crystal & space group & method & atomic volume [Å³/atom] & expt. \\
\hline
SrMgSnTe$_{4}$ & I222 & r2SCAN+rVV10 & 35.1 & - \\
SnMoO$_{4}$ & P2$_{1}$3 & r2SCAN+rVV10 & 15.6 & - \\
K$_{2}$NiO$_{3}$ & C2/c & r2SCAN meta-GGA & 14.8 & - \\
CsCuO & I4/mmm & r2SCAN meta-GGA & 24.5 & CsCuO (Ama2): volume = 25.60 Å³/atom (diffraction) \\
Mn3W2Cl12 & P31m & r2SCAN+U+rVV10 & 23.7 & - \\
Li3N & Pm-3m & r2SCAN meta-GGA & 14.4 & Li3N (P6/mmm): volume = 11.36 Å³/atom (diffraction) \\
cubic Laves phase CaPt$_{2}$ & - & SevenNet-0 (machine-learned potential) & 19.2 & - \\
TlAsS$_{3}$ & P2$_{1}$/c & r2SCAN meta-GGA & 27.1 & - \\